{"formula": "BaAu₂Sb₂", "sg": "#129", "xc": "r2SCAN+rVV10", "volume [Å³ per atom]": 26.4}
{"formula": "Au₃Cd", "sg": "#139", "xc": "LDA", "volume [Å³ per atom]": 17.2, "expt.": "Au3Cd (P4/mmm): volume = 17.46 Å³/atom (diffraction)"}